First-principles data

With r²SCAN, we obtain for PSb₆Ti₁₀ (P3̄1m) a Fermi-level DOS projected onto Ti 3d orbitals (per eV per Ti atom) of 0.90, a Fermi-level DOS projected onto Sb 5s orbitals (per eV per Sb atom) of 0.003, a Fermi-level DOS projected onto Sb 5p orbitals (per eV per Sb atom) of 0.064 and a Fermi-level DOS projected onto P 3p orbitals (per eV per P atom) of 0.021. Calculations on CdPrTl (P6₃/mmc) with r²SCAN yield a small-sphere absorption in water over the 400–700 nm range of 13 μm²/μm³ and a small-sphere absorption in water over the 700–1350 nm range of 5.7 μm²/μm³. With r²SCAN, we obtain for the (201) surface of BaAuSeF (Cmme) (ending in Ba over Se) an outward displacement of the outermost Ba atoms relative to the slab centre of -0.33 Å. Calculations on BiClO₂Sr (Cmcm) (at 600 kelvin) with r²SCAN yield a median group velocity vg of the heat carriers in the most thermally resistive direction of 1.5 km s⁻¹ and a median relaxation time of heat-carrying phonons along the lowest-κ direction of 5.5 ps. Calculations on Fe4OF7 (Cmc21) with r2SCAN+U yield a K/μ of 3.20, a speed of longitudinal sound waves of 6.10 km s⁻¹, a transverse sound velocity of 2.86 km s⁻¹, a vm of 3.22 km s⁻¹, a T_Debye of 419 K and a theoretical minimum κL of 1.3 W m⁻¹ K⁻¹. With r2SCAN+SOC, we obtain for Bi₃Cl₂O₄Rb (Amm2) a spin-orbit-induced spin splitting in the valence band of 36 meV, a spin splitting ΔCB of 210 meV and a conduction-band spin-splitting coefficient α of 1.4 eV Å. Calculations on Si₀.₉₅Al₀.₀₅OxNy glass (N/(N+O) = 0.95) with r2SCAN+rVV10 (remark: a learned potential made the glass) yield a density d of 3.05 g/cm3. Measurements on CoPt3 (Pm-3m) find a C11 of 297 GPa (L12 ordered (Cu3Au type), single crystal, 300 K, inelastic neutron scattering). With vdW-DF2, we obtain for L12-ordered CoPt₃ an aggregate shear modulus of 57.2 GPa, an effective isotropic Young modulus Y of 153 GPa, a polycrystalline Poisson's ratio ν of 0.336, a C11 of 214 GPa, a C12 of 126 GPa and a C13 of 126 GPa. With an NMR calculation (GIPAW in PBEsol), we obtain for AgCdInS₃ (Cm) (element: Cd) a largest ¹¹³Cd shielding span of 189 ppm. With r²SCAN, we obtain for NbCoB (Pnma) a Vzz(Nb) of -3.31 ×10²¹ V/m², a quadrupole asymmetry parameter for niobium of 0.16, an abs(CQ) for Nb of 25.6 MHz, a highest Nb NQR frequency of 4.25 MHz, a Vzz(Co) of 1.78 ×10²¹ V/m² and a quadrupole asymmetry parameter for cobalt of 0.16. Calculations on LiTiMoS4 (Imma) with r²SCAN yield a largest site-resolved magnetic moment of 1.75 μB, a saturation magnetization of 0.00 T and an energy advantage of parallel spin alignment over the best alternative arrangement of -102 meV per magnetic atom. Calculations on B₂BaCuO₅ (C2) with LDA (remark: in its own antiferromagnetic order) yield a total magnetic moment per atom of 0.00 μB/atom. With r2SCAN with HSE06 band edges, we obtain for a Li atom occupying a Zn lattice site (LiZn) in nowackiite (As₄Cu₆S₁₂Zn₃) an E(0/−1) - E_VBM of 0.07 eV and an E_CBM - E(0/−1) of 1.57 eV. With r²SCAN, we obtain for GeO₆Zr₂ (C2/c) a V/N of 10.9 A^3/atom. Calculations on Dy10TiSi9O34 (Cm) with HSE (remark: 4f levels left out) yield a calculated Eg (with SOC) of 5.01 eV. With r²SCAN, we obtain for FeP₄Si₄ (P1) (remark: signs depend on the cell's orientation) a piezoelectric constant e11 of 0.25 C/m2, a piezoelectric constant e12 of 0.04 C/m2, a piezoelectric constant e13 of -0.07 C/m2, a piezoelectric constant e14 of 0.00 C/m2, a piezoelectric constant e15 of 0.03 C/m2 and a piezoelectric constant e16 of -0.02 C/m2. With r²SCAN, we obtain for Cs2Ac2PuO6 (C2/m) an effective mass of electrons of 6.40 m0. With r²SCAN, we obtain for Ba2Cu2O5 (Pna21) a Ba 5p electron count per atom (filled states) of 5.9, a Ba 5p-band center vs. VBM (occupied states) of -10.61 eV, a Cu 3d electron count per atom (filled states) of 9.0, a Cu 3d-band center vs. VBM (occupied states) of -2.96 eV, an O 2p electron count per atom (filled states) of 5.1 and an O 2p-band center vs. VBM (occupied states) of -2.04 eV. Experiment gives unstrained F4SrZn (I41/a) a refractive index of 1.455 (at 589 nm, mean index of uniaxial crystal). Calculations on scheelite-type F₄SrZn (+1% equibiaxial strain in (100)) with r²SCAN yield an onset energy of strong light absorption (abs. coeff. 10/μm) of 7.079 eV, an optical reflectivity at a wavelength of 589 nm of 3.730 %, a refractive index at a wavelength of 589 nm of 1.479, an imaginary part of the refractive index at 589 nm of 0.000, a refractive index at a wavelength of 193 nm of 1.657 and an imaginary part of the refractive index at 193 nm of 0.088. With GGA-PBEsol, we obtain for MnFe2Ni (R-3m) (remark: doubtful) a D(E) averaged from about 0.2 eV below to about 0.2 eV above EF of 1.291 states/eV per atom, a Fermi-surface average of vF of 2.922 10⁵ m/s, a spin polarization near the Fermi level of -8.53 %, a GH of 136.1 GPa, a Young's modulus (Voigt–Reuss–Hill average) of 338.6 GPa and a C11 of 450.8 GPa. Calculations on AsS2 (C2) with r2SCAN+rVV10 (remark: without LO-TO splitting) yield a highest Γ-point phonon frequency of 493 cm^-1. Calculations on Ba₃FeO₄ (R3̄c) with r2SCAN+SOC yield an orbital moment μL of Fe for spins parallel to the c axis of 0.010 μB and an orbital contribution to the Fe magnetic moment with spins oriented along the a axis of 0.038 μB. With r²SCAN, we obtain for Y2CTe (R-3m) an opaque-surface solar absorptance α_sol of 65 %, a T_lum (film thickness 10 nm) of 40 %, a width of the photon-energy range with hyperbolic dispersion of 0.00 eV and an average interband dielectric loss factor ε″ over the 800–2500 nm band of 4.8. Calculations on Si7C (Amm2) with GFN1-xTB (tight binding) yield a lowest zone-center optical phonon frequency (negative if imaginary) of 71.44 cm^-1.